First-principles data

CaMgO2 (space group Pmmn) by r2SCAN => rms displacement at 298 K (O, a) 0.072 Å, rms displacement at 298 K (O, b) 0.084 Å, rms displacement at 298 K (O, c) 0.070 Å
La6P3OS2 (space group C2/m) by r²SCAN+rVV10 => interband ε2 (3 eV) 5.7, interband ε2 (5 eV) 7.1
Al2 Bi1 Ga4 (space group C2/m, No. 12) by r2SCAN => states at the Fermi level 0.38 per eV per atom
IrNa$_{2}$TeO$_{6}$ (space group R3) by r2SCAN => field gradient Vzz (Te) 7.82 ×10²¹ V/m², field gradient's asymmetry (Te) 0.27
C15 Cr$_{2}$Nb (space group Fd$\bar{3}$m) by r2SCAN => mean linear thermal expansion (1000 K) 6.3 ppm/K, mean linear thermal expansion (1300 K) 6.4 ppm/K
UPm$_{6}$S$_{12}$ (space group R$\bar{3}$) by r²SCAN+rVV10 shifted to the HSE06 gap => refractive index at 589 nm (across c) 2.79, refractive index at 589 nm (along c) 2.71
(C$_{2}$H$_{6}$OS)(CHBr$_{3}$) (space group Cc) by r²SCAN+rVV10 => elastic constant (C44) 6.2 GPa, elastic constant (C55) 7.6 GPa, elastic constant (C66) 5.6 GPa, elastic constant (C15) -0.4 GPa, elastic constant (C25) 2.7 GPa, elastic constant (C35) 1.1 GPa
beta-Lu$_{2}$Si$_{2}$O$_{7}$, at 4 GPa by HSE06 => theoretical smallest direct gap 6.600 eV [observed: Lu2Si2O7 (C2/m) at ambient pressure: optical gap = 7.15 eV (10 K, exciton peak in synchrotron VUV luminescence excitation)]
CaScAlSiO6 (space group C2) by r²SCAN shifted to the HSE06 gap => onset of direct absorption at 1 per μm 6.77 eV, theoretical onset above band gap 0.05 eV, onset of direct absorption at 10 per μm 7.32 eV, direct absorption at 589 nm 0.00 per μm, efficiency of an ideal solar cell 0.5 μm thick by direct absorption 0.0 %
Al$_{2}$Ba$_{3}$N$_{4}$ (space group C2/c) by r2SCAN => elastic constant (C11) 121 GPa, elastic constant (C12) 55.4 GPa, elastic constant (C13) 54.9 GPa, elastic constant (C22) 139 GPa, elastic constant (C23) 51.0 GPa, elastic constant (C33) 131 GPa
C$_{5}$H$_{5}$N$_{2}$NaO$_{4}$ (space group P$\bar{1}$) by r²SCAN+rVV10 => field gradient Vzz (Na) 0.27 ×10²¹ V/m², field gradient's asymmetry (Na) 0.93, quadrupole coupling size (Na) 0.673 MHz, highest NQR line (Na) 0.382 MHz
(10$\bar{1}$1)-oriented NbCu$_{3}$SeS$_{3}$ surface (space group R3m), top layer half a layer of Cu, then 2 S, from the bulk band edges by r2SCAN => surface electron affinity 3.0 eV
C$_{14}$H$_{32}$B$_{2}$MnO$_{18}$ (space group P$\bar{1}$) by r²SCAN+rVV10 => mean spins with what they induce (Mn) 5 μB
MgP$_{4}$O$_{11}$ (space group P2$_{1}$/c) by r2SCAN => mean Bader basin volume (Mg) 4.6 Å³, mean Bader basin volume (P) 2.9 Å³, mean Bader basin volume (O) 16.7 Å³
R-3 CrCl3(0001) on P-3m1 CaMg2Sb2(0001) by r²SCAN+rVV10 => work of separation 0.38 J/m², shortest distance across 2.52 Å, interface dipole 1.46 eV
Au$_{8}$CuPt$_{2}$ (space group C2/m) by r2SCAN => reflectance (450 nm) 54 %, reflectance (550 nm) 59 %, reflectance (633 nm) 62 %, reflectance (650 nm) 63 %
BeKPO$_{4}$ (space group Pna2$_{1}$), O$_{i}$, in the growth regime where the defect forms most readily by r²SCAN with HSE06 band edges => formation energy with Fermi level at valence band top (charge +1) 2.09 eV, formation energy with Fermi level at valence band top (charge 0) 3.44 eV, formation energy with Fermi level at valence band top (charge -1) 6.81 eV, formation energy with Fermi level at valence band top (charge -2) 11.24 eV
Al$_{5}$CuNi$_{2}$Ti$_{2}$ (space group P4/mbm) by r2SCAN => field gradient Vzz (Ti) -5.29 ×10²¹ V/m², field gradient's asymmetry (Ti) 0.08, quadrupole coupling size (Ti) 31.6 MHz, highest NQR line (Ti) 6.77 MHz, field gradient Vzz (Ni) 2.73 ×10²¹ V/m², field gradient's asymmetry (Ni) 0.62
C$_{7}$H$_{7}$KO$_{6}$S (space group P$\bar{1}$) by r²SCAN+rVV10 => isochoric specific heat at 298 K 0.959 J/(g K)
AlSc$_{3}$ (space group Pm$\bar{3}$m), cell parameters taken from Sc$_{3}$Sn by LDA => density of states within about 0.2 eV of the Fermi level 1.395 states/eV per atom, mean Fermi velocity 2.306 10⁵ m/s, shear modulus (Hill average) 41.24 GPa, Young's modulus (Hill average) 100.4 GPa, elastic constant C11 101.8 GPa, elastic constant C12 37.63 GPa
C$_{14}$H$_{11}$ClN$_{2}$OS (space group P$\bar{1}$) by r²SCAN+rVV10 => energy above hull 238 meV/atom, cohesive energy 5.11 eV/atom, density 1.54 g/cm³
GaCd$_{2}$CuTe$_{4}$ (space group I$\bar{4}$2m) by r²SCAN+rVV10 => mean phonon frequency (Cu) 117 cm-1, mean phonon frequency (Cd) 99 cm-1, mean phonon frequency (Ga) 157 cm-1, mean phonon frequency (Te) 113 cm-1
Pd(111) (Fm$\bar{3}$m) with a LaRu$_{2}$(111) (Fd$\bar{3}$m) overlayer by r²SCAN+rVV10 => work of separation 3.40 J/m², shortest distance across 2.51 Å, contact potential -2.46 eV
Ba4CoRe2O12 (space group R-3m) by r²SCAN+U and HSE06 => highest polar longitudinal frequency 843 cm-1
baddeleyite-type TiO$_{2}$, V$_{Ti}$, in the growth regime where the defect forms most readily by r²SCAN with HSE06 band edges (remark: further charges may be stable) => formation energy with Fermi level at valence band top (charge +2) 4.19 eV, formation energy with Fermi level at valence band top (charge +1) 4.80 eV, formation energy with Fermi level at valence band top (charge 0) 5.58 eV, formation energy with Fermi level at valence band top (charge -1) 7.24 eV, formation energy with Fermi level at valence band top (charge -2) 9.09 eV, formation energy with Fermi level at valence band top (charge -4) 11.92 eV
AgRhS2 (space group P63/mmc) by r2SCAN => hole mass (in the ab plane) 2.3 m_e, hole mass (along c) 0.73 m_e
PaSr$_{2}$K$_{3}$Te$_{6}$ (space group C2/m) by r²SCAN+rVV10 => energy above hull 0.0 meV/atom, cohesive energy 3.90 eV/atom, density 4.71 g/cm³, formation energy with spin-orbit coupling -1.527 eV/atom
PtBa$_{2}$Si (space group R3m) by r²SCAN+rVV10 => colour CIELAB (L*) 75, colour CIELAB (a*) 0.00, colour CIELAB (b*) 10, colour CIELAB (C*) 10
Sc6GeAs2Se3 (space group C2/m) by r2SCAN => field gradient Vzz (Ge) -0.38 ×10²¹ V/m², field gradient's asymmetry (Ge) 0.49, quadrupole coupling size (Ge) 1.81 MHz, highest NQR line (Ge) 0.295 MHz, field gradient Vzz (As) 0.37 ×10²¹ V/m², field gradient's asymmetry (As) 0.17
P4mm BaTiO3(100) on Cmce Ba2PdF6(100) by r²SCAN+rVV10 => shortest distance across 2.02 Å
Cs2MnI4 (space group P21/m) by r²SCAN+U+rVV10 => sizes of spin moments (with spin-orbit coupling, Mn) 4.48 μB
Pd$_{2}$Ni$_{2}$Zr$_{2}$HfSb$_{4}$ (space group Pm) by r2SCAN (remark: metallic, and in good metals electrons carry most of the heat) => bulk over shear modulus 2.92, longitudinal sound speed 4.31 km/s, transverse sound speed 2.09 km/s, mean sound speed 2.35 km/s, Debye temperature 258 K, minimum lattice thermal conductivity 0.64 W/(m K)